Calculated properties

Within r2SCAN, Te_As (6-fold site) in Sr2CdAs2 (Cmc2_1) (1/12 substitution) is found to have a computed max. energy gap near EF of 1.005 eV and a computed HOMO-LUMO gap of 0.000 eV. Fe_Ru in NaRuF6 (R-3) (1/4 substitution) was studied in DD-r2SCANH (remark: doubtful), where its computed max. energy gap near EF equals 5.827 eV. Within PBE0-1/3, V_I^{0} in LaF2I (R-3m) (simulation box of 32 atoms) is found to have a computed max. energy gap near EF of 2.932 eV, a computed HOMO-LUMO gap of 2.510 eV, a total spin moment per cell of 1 μ_B and a maximum local spin moment of 0.058 μ_B. Within DSH, Co_Au (site 1 of 2) in KAuCl4 (potassium gold(III) chloride) (P2_1/c) (1/4 substitution) (remark: doubtful) is found to have a computed max. energy gap near EF of 3.290 eV. Within HSE06, Ga4P2AsSb (Pm) is found to have a computed max. energy gap near EF of 0.680 eV and a computed HOMO-LUMO gap of 0.680 eV. Pt_Mg in cubic magnesium peroxide (6.25% Pt-doped) was studied in PBEsol+SOC (remark: doubtful: the cell's symmetry or starting geometry may have kept it from a lower structure), where its computed max. energy gap near EF equals 1.413 eV and its computed HOMO-LUMO gap equals 0.741 eV. In the lab, MgO2 (Pa-3) shows an optical gap of 4.41 eV (nanostructure, UV-Vis absorption). Cs2K2OsO4 (C2/m) was studied in HSE06 (remark: doubtful), where its computed max. energy gap near EF equals 1.979 eV. Sc2VAlO6 (R3) was studied in PBEsol+SOC (remark: doubtful), where its computed max. energy gap near EF equals 2.602 eV. Ba2ZrTiO6 (Fm-3m) was studied in HISS, where its computed max. energy gap near EF equals 4.686 eV and its computed HOMO-LUMO gap equals 4.686 eV. As measured, Ba2ZrTiO6 (alloy, Pm-3m) has a band gap of 3.3 eV (diffuse reflectance). BeCdSe2 (Pna21) was studied in PBEsol, where its computed max. energy gap near EF equals 1.843 eV and its computed HOMO-LUMO gap equals 1.843 eV. Bi_Se in Hf2N2Se (Immm) (1/5 substitution) was studied in HISS, where its computed max. energy gap near EF equals 1.221 eV, its computed HOMO-LUMO gap equals 1.221 eV, its total spin moment per cell equals 1 μ_B and its maximum local spin moment equals 0.376 μ_B. Within DD-r2SCANH, Au substituting for Ag in AgC4N3 (Ima2) (1 in 6) is found to have a computed max. energy gap near EF of 5.468 eV and a computed HOMO-LUMO gap of 5.468 eV.